crystal & space group & case & theory & remark & result & measured \\
\hline
LaB$_{6}$ (lanthanum hexaboride) & Pm$\bar{3}$m & - & PBE & - & modulus of elasticity in shear 130 GPa; E 312 GPa & Young's modulus 479 GPa (CaB6 type) \\
F$_{10}$Mn$_{3}$Pd$_{2}$ & P2$_{1}$/c & - & r2SCAN+U & - & calculated density 4.65 g/cm3; energy relative to competing phases 20 meV per atom & - \\
Ag$_{2}$Sc & - & (001) thin film, about 14 Å thick & r2SCAN & - & mean density of states in a window of roughly ±0.2 eV centred on E$_{F}$ 0.688 states/eV per atom & - \\
Al$_{2}$As$_{2}$O$_{7}$Rb$_{2}$ & P$\bar{3}$m1 & - & r2SCAN & - & calculated density 3.61 g/cm3; energy relative to competing phases -34 meV per atom; cohesive energy of the solid 4.96 eV/atom & - \\
SnSe:Na (N_Na = 10^19.5 cm⁻³, T$_{growth}$ = 500 °C, anion share = 1) & - & - & HSE (33% exact exchange) defect energies in mass action & in holes, at the solubility limit & log₁₀(doping limit/cm⁻³) 19.62 & - \\
villiaumite (sodium fluoride) & - & - & SCAN & - & C$_{11}$ 116.0 GPa & C11 97 GPa \\
calcite-type GaBO3 & R-3c & neutral Ga-on-B antisite, 40-atom cell & HSE06@PBE & - & calculated widest band gap in the vicinity of the Fermi level 5.352 eV; calculated energy gap between occupied and unoccupied states 5.352 eV & - \\
OsSiTi & P$\bar{6}$2m & - & r2SCAN & - & ΔE$_{f}$ -0.79 eV/atom & - \\
CaHf$_{2}$O$_{6}$Sr & P4/mmm & - & PBEsol & - & calculated density 7.074 g/cm3; average nearest-neighbor distance ⟨d$_{NN}$⟩ 2.211 Å; cell parameter a 5.777 Å; lattice parameter c 4.084 Å; average distance from the Hf site to its 6 nearest neighbors 2.042 Å & - \\
C$_{2}$NbSi & P3m1 & - & PET-OMat-S (machine-learned potential) & - & ΔE$_{f}$ 0.14 eV/atom & - \\
MnInO3 & P63/mmc & - & r2SCAN+U & - & volume 11.6 Å³/atom & - \\
B2 RhAl & Pm-3m & at 1.5 GPa & r2SCAN & - & electron-phonon coupling strength λ 0.114; electronic mean free path ℓ at 300 K 61.20 nm & - \\
Na$_{7}$S$_{6}$Sb & R3 & - & HSE06 & - & calculated E$_{gap}$ 1.72 eV & - \\
LiLuO$_{2}$ & I4$_{1}$/amd & - & r2SCAN & - & static relative permittivity 21.7 & - \\
B2 CoHf & Pm$\bar{3}$m & - & r2SCAN+rVV10 & - & magnetic moment 0.48 Bohr magnetons per atom & - \\
MgPt & P2$_{1}$3 & - & LDA & - & calculated E$_{gap}$ 0.00 eV & - \\
LaLuS$_{3}$ & Pnma & - & r2SCAN & - & calculated E$_{gap}$ 2.63 eV & - \\
crystal of CuInSe$_{2}$ grown at anion share 0.8, copper share 0.8 and a temperature of 950 °C, with zinc doping of 10^18 per cm³ & - & - & VASP (PBEsol) & a lower limit & solid solubility as log10(atoms/cm³) 21.50 & - \\
Al$_{3}$P$_{2}$Sb & I$\bar{4}$m2 & - & RPBE & doubtful & electron effective mass 0.35 m0 & - \\
LiZn2 & I41/amd & - & r2SCAN & - & width of the hyperbolic energy window 0.00 eV; CIELAB chroma 2; lightness L* 86; a* (+ red, − green) 0.00; b* value -2; minimum principal-axis plasma energy ħω_p,min 7.16 eV & - \\
Sr2CaBr6 & R-3 & - & DD-r2SCANH with spin-orbit coupling & - & calculated E$_{gap}$ 7.14 eV & - \\
Eu$_{3}$F$_{5}$HO & Cm & - & r2SCAN & the magnetic order is undecided & magnetic moment 2.10 Bohr magnetons per atom & - \\
NaBaP & P-62m & - & r2SCAN+rVV10 & - & volume 28.1 Å³/atom & volume 28.37 Å³/atom (diffraction) \\
CsN$_{6}$Rb & R$\bar{3}$m & window: 100 400 & r2SCAN & - & position of the strongest Raman peak between 100 and 400 cm⁻¹ 113 cm-1; dS/dΩ of the strongest Raman line within 100–400 cm⁻¹ 1023.8 10⁻⁹ per cm and steradian; Raman efficiency summed over all non-longitudinal modes between 100 and 400 cm⁻¹ 1025.3 10⁻⁹ per cm and steradian; integrated intensity of the strongest Raman peak between 100 and 400 cm⁻¹ relative to the whole spectrum 94 %; maximum phonon frequency ω$_{max}$ at the Gamma point (no NAC) 2201 cm-1 & - \\